What is the ionization energy of Pm? It is 5.58 eV.

The ionization energy of Ga is 6.00 eV.

Xe's ionization energy is 12.13 eV.

Tables give the ionization energy of W as 7.86 eV.

Dy's ionization energy is 5.94 eV.

What is the ionization energy of Tm? It is 6.18 eV.